Eu1 Ge1 K2 Se5 (#14) was studied in RPBE (remark: it relaxed far from the starting structure), where its volume equals 33 Å³ per atom. In experiments on Eu1 Ge1 K2 Se5 (P21/c), the volume is 29.22 Å³/atom (167 K, diffraction).
Within r²SCAN+U, Cu1 F48 Fe7 Zr8 (#12) is found to have a volume of 16 Å³ per atom.
Ag4Au5Zn (P4/mmm) was studied in r²SCAN, where its volume equals 17 Å³ per atom.
Within r²SCAN, In2 Pd1 Rh1 (#123) is found to have a volume of 17 Å³ per atom.